DFT results

| Crystal | Symmetry | System | Method | Atomic volume [Å³/atom] | experimental value |
|---|---|---|---|---|---|
| NiO4Te | Imma | - | r2SCAN+U | 13.1 | - |
| WReB2 | I41md | - | r2SCAN | 10.2 | - |
| Ag2PdO2 | Immm | -2% biaxial strain in the (010) plane | r2SCAN+rVV10 | 13.1 | unstrained Ag2PdO2 (Immm): volume = 13.56 Å³/atom (diffraction) |
| CsKSb | R-3m | - | r2SCAN+rVV10 | 45.0 | - |
| Cr3GaSe8V | R3m | - | r2SCAN | 21.5 | - |
| Mg3Zn2 | P42/mnm | - | r2SCAN | 18.7 | - |
| Au6Zn | R-3 | at 5 GPa | PBEsol | 16.4 | - |
| chalcopyrite zinc germanium arsenide | - | - | revPBE+D3 | 22.1 | volume = 22.40 Å³/atom (diffraction) |
| CoIr4Y | Cmmm | - | r2SCAN | 16.4 | - |
| Ta5W3 | Cmmm | - | PET-MAD-S 1.6 (machine-learned potential) | 17.1 | - |
| GaO3Si | P-31m | - | PBEsol | 11.5 | - |
| NbRu2Zn | P4/mmm | - | r2SCAN | 14.6 | - |
| Ir4LiMgSn4 | Pmm2 | -1.5% biaxial strain in the (001) plane | PET-MAD-S 1.6 (machine-learned potential) | 18.3 | - |
| LiLuO6ScTa | R3 | - | r2SCAN | 11.8 | - |
| AuHf4NiP2 | Pm | - | r2SCAN | 17.2 | - |
| rock-salt GaN | Fm-3m | - | r2SCAN | 9.4 | GaN (P63mc): volume = 11.52 Å³/atom (diffraction) |
| Cl2H12Sr7 | P-6 | - | r2SCAN | 16.1 | - |
| CaPd7Sb2 | I4/mmm | - | r2SCAN | 18.4 | - |
| Cu2NbRu4Ta | I4/mmm | - | PBEsol | 13.8 | - |
| Au2In3Sb5 | C2/m | - | MACE-MPA-0 (machine-learned potential) | 27.0 | - |
| Pd6Te | R-3m | - | r2SCAN | 16.0 | - |
| Ag2Cs2SnTe4 | Fmm2 | - | r2SCAN+rVV10 | 35.5 | - |
| Cl6NpRb2 | Fm-3m | - | r2SCAN+U | 31.7 | - |
| Co24Ni5 | I-43m | - | r2SCAN | 10.9 | - |